At the LDA (VWN) level, ScNbMnFe (space group No. 131) shows a magnetic moment of 0.00 μB per atom.

At the vdW-DF level, Hf2CrSi2 (space group C2/m) (spins ferromagnetic) shows a magnetic moment of 0.23 μB per atom.

At the r²SCAN level, Y3In (space group No. 194) shows a magnetic moment of 0.45 μB per atom.

According to HSE, a (100) film of YTi2Ir2 (about 8 Å thick (on the ordered crystal's own axes), with Rh for the outermost Ir) has a magnetic moment of 0.24 μB per atom.

According to r²SCAN, molybdenum digermanide (MoGe2) (space group No. 180) has a magnetic moment of 0.00 μB per atom.

At the rVV10 level, Pb2NiF6 (space group No. 147) shows a magnetic moment of 0.22 μB per atom.

According to vdW-DF3-opt2, Ba3Al2Si3 (space group No. 155) has a magnetic moment of 0.00 μB per atom.

At the r2SCAN+U level, Ba2BiMnO6 (space group No. 225) shows a magnetic moment of 0.00 μB per atom.

According to r²SCAN, FePd5Pt6 (space group No. 71) has a magnetic moment of 0.58 μB per atom.

According to r2SCAN+U, Ba3Fe2WO9 (space group No. 186) has a magnetic moment of 0.00 μB per atom.

According to HISS, kesterite-type copper manganese tin sulfide (remark: not the ground state) has a magnetic moment of 0.62 μB per atom. Experiment gives Cu2MnSnS4 (I-42m) a saturation moment per atom of 0.5875 μB (in a saturating field, 1.4 K, vibrating-sample magnetometry).

According to r2SCAN+rVV10, Nb2SiO7 (space group No. 15) has a magnetic moment of 0.00 μB per atom.